monoclinic C$_{13}$H$_{17}$BrO$_{5}$S in P2$_{1}$ by r2SCAN+rVV10 → shortest C–H distance 1.08 Å, shortest C–O distance 1.21 Å, smallest carbon–carbon separation d$_{min}$ 1.39 Å, shortest O–S distance 1.43 Å, shortest C–Br distance 2.04 Å
RbMgAuTe2 in Cmme by DFT (r2SCAN) (remark: doubtful) → reciprocal of the direction-averaged inverse hole effective mass 0.639 m_0
Y2MgPt3Ge4 in P-4m2 by DFT (r2SCAN) → density of electronic states at ε$_{F}$ 0.30 per eV per atom
tetragonal Cu2 La1 O2 Te2 Y1 in P4mm by DFT (r2SCAN) → C$_{44}$ -6.72 GPa
Ta2VSi2 in P4/mbm by DFT (r2SCAN) → lattice parameter a 6.461 Å, c-axis length 3.553 Å, ρ$_{calc}$ 10.50 g/cm³, average nearest-neighbour interatomic distance 2.475 Å, separation of the closest pair of atoms 2.388 Å
tetragonal Bi2 Ni1 Zr4 in I4/mcm by MACE-MPA-0 (machine-learned potential) → Voigt–Reuss–Hill shear modulus 34.05 GPa, polycrystalline Young's modulus (Hill) 87.62 GPa, C$_{11}$ 107.3 GPa, C$_{12}$ 40.57 GPa, C$_{13}$ 44.25 GPa, C$_{33}$ 151.2 GPa
C40 VGe$_{2}$ in P6$_{4}$22 by DFT (r2SCAN) → interband imaginary permittivity ε″ at 3 eV 20, interband imaginary permittivity ε″ at 5 eV 24
α-Y$_{2}$TiO$_{5}$ by DFT (r2SCAN) → shortest Ti–O distance 1.77 Å, shortest Y–O distance 2.27 Å
tetragonal Ga1 Mo1 O4 in I4$_{1}$md, (310) slab, terminated by 2 O, with 2 O, GaMo and 2 O beneath and, on the other side, terminated by 2 O, with GaMo beneath by r2SCAN+U → mean specific surface energy 0.97 J/m², filled surface-state position with respect to the VB maximum 0.80 eV, mean tensile surface stress averaged over in-plane directions 2.0 N/m
β-TiCu$_{3}$, at T = 600 K by DFT (r2SCAN) → phonon frequency below which 50% of the heat is carried 83 1/cm, phonon frequency below which 90% of the heat is carried 169 1/cm
PdPt7Bi2Sb2 in I4/mmm by DFT (r2SCAN) → average Bader volume of Pd 14.1 Å^3, average Bader volume of Pt 20.2 Å^3, average Bader volume of Bi 24.2 Å^3, average Bader volume of Sb 23.3 Å^3
cubic Al(100) deposited on tetragonal K$_{2}$PdCl$_{4}$(111) by r2SCAN+rVV10 (remark: this method failed a lab check: work of separation) → work of separation per unit area 1.00 J/m²
Rb3Pr2PmS6 in C2/m by r2SCAN+rVV10 → electron mass parallel to the a-axis 0.51 m_0, electron m* (∥ b) 0.51 m_0, effective electron mass along c* 0.71 m_0
corundum V2O3 in R-3c, +2% biaxial strain in the (11-20) plane, other dimensions held by DFT-PBEsol (remark: without LO-TO splitting) → top zone-centre optical mode 582 1/cm
Al$_{2}$O$_{3}$ glass, Gd-on-Al substitution, site average by hybrid DFT (HSE06) (remark: this method failed its lab check; a learned potential made the glass; the carrier often lies away from the defect) → (+/0) charge transition level above the VBM 0.90 eV, (+/0) charge transition level below the CBM 4.56 eV
orthorhombic Cd1 Te3 Zn2 in Imm2, temperature: 300 by Boltzmann equation in r2SCAN+rVV10 → lattice thermal conductivity (κ$_{xx}$ + κ$_{yy}$ + κ$_{zz}$)/3 at 300 K (r2SCAN, BTE) 7.01 W/m·K, r2SCAN BTE phonon thermal conductivity κ$_{ph}$ in the direction of poorest heat conduction at 300 K 6.53 W/m·K, ratio of maximum to minimum directional lattice thermal conductivity at 300 K from the Boltzmann transport equation with the r2SCAN functional 1.15, average relative linewidth ⟨Γ/ω⟩ at 300 K from the r2SCAN phonon Boltzmann equation 1.27 %, ratio of coherence conductivity κ$_{c}$ to total lattice thermal conductivity κ$_{L}$ at 300 K (BTE with the r2SCAN functional) 1.08 %
portlandite Ca(OH)$_{2}$ by a hybrid's calculation of manganese's light (HSE06 ΔSCF on r2SCAN+U's structure, scaled to measurement) → Mn²⁺ photoluminescence (PL) energy 1.66 eV
tetragonal Ag1 Cu7 in P4/mmm by DFT (r2SCAN) → phonon free energy at 50 K 29 meV/atom, phonon free energy at 100 K 26 meV/atom, phonon free energy at 200 K 7 meV/atom, phonon free energy at 298 K -23 meV/atom, phonon free energy at 600 K -157 meV/atom, phonon free energy at 1000 K -396 meV/atom
Pd3P2S8 in P-3m1, on the r2SCAN+rVV10 structure by G0W0@HSE06 → theoretical E$_{g}$ 3.14 eV [experimental value: optical gap = 2.2 eV (trigonal, approximate)]
hexagonal Ca1 Sb1 in P-62m by r2SCAN+rVV10 → theoretical energy gap including spin-orbit interaction 0.00 eV
C14H8AgN3O3 in P-1 by r2SCAN+rVV10 → theoretical E$_{g}$^dir 1.76 eV
orthorhombic Ba1 O4 Y2 in Pnma, Ba on the Y site, multiplicity 4, Wyckoff letter c, fractional position 0.07, 0.25, 0.39 by r2SCAN with HSE06 band edges → photoluminescence linewidth at 300 K for recombination of a conduction-band electron with the defect in charge state 0 0.55 eV
BaSiTeO6 in P312 by DFT (r2SCAN) (remark: signs depend on the cell's orientation) → r$_{22}$ 1.45 pm/V, r$_{41}$ 0.20 pm/V
orthorhombic In4 Ir1 Y1 in Pmma by DFT (r2SCAN) → optical reflectivity R at 450 nm 58 %, optical reflectivity R at 550 nm 62 %, optical reflectivity R at 633 nm 62 %, optical reflectivity R at 650 nm 62 %
tetragonal Nb4 Ni1 Si1 in P4/mcc, (001) slab, terminated by 4 Nb, with NiSi beneath by DFT (r2SCAN) → E$_{vac}$ − E$_{F}$ 4.08 eV
orthorhombic Ca2 Hf1 O4 in Pbam, at T = 300 K by DFT (r2SCAN) → lattice contribution to the thermal conductivity parallel to a 6.7 W/m·K, lattice thermal conductivity along the b axis 6.1 W/m·K, lattice thermal conductivity κ$_{l}$ in the c direction 15 W/m·K
orthorhombic Bi2 Mg1 O8 Sn1 in Imm2 by r2SCAN+rVV10 → net spin moment 0.00 Bohr magnetons per atom
triclinic O5 Sb1 Sr1 V1 in P-1, biaxially strained by -3% in the (100) plane by SevenNet-0 (machine-learned potential) → energy difference ΔE with respect to the unstrained lattice 5.622 meV/atom, average in-plane stress (σ$_{xx}$ + σ$_{yy}$)/2 (tensile > 0) -1.964 GPa
four-layer hexagonal BaRuO$_{3}$, at T = 300 K by DFT (r2SCAN) → lattice contribution to the thermal conductivity parallel to a 3.5 W/m·K, lattice thermal conductivity along the b axis 3.5 W/m·K, lattice thermal conductivity κ$_{l}$ in the c direction 3.0 W/m·K
orthorhombic ordered MgSe$_{0.75}$S$_{0.25}$ in Pmn2$_{1}$ by r2SCAN+rVV10 → frequency of the highest phonon mode 384 1/cm, highest Γ-point LO phonon wavenumber 384 1/cm, average phonon frequency 206 1/cm, Debye temperature from the mean phonon frequency 396 K, width of the widest forbidden frequency range between phonon bands 61 1/cm, zero-point vibrational energy (ZPVE) 38.4 meV/atom
KCeBr5 in C2/c by r2SCAN+rVV10 shifted to the HSE06 gap → n$_{∞}$ 1.98, electronic contribution to the dielectric constant 3.94, n at 589 nm 2.22, birefringence in the long-wavelength limit 0.155, birefringence value (Δn) at λ = 589 nm 0.226, energy at which direct absorption first reaches 1 per micrometre 2.30 eV
CuAl$_{2}$O$_{4}$ spinel by RPBE → lattice parameter a 8.238 Å [experimental value: a = 8.079 Å (spinel, quenched from 1173 K, X-ray diffraction)]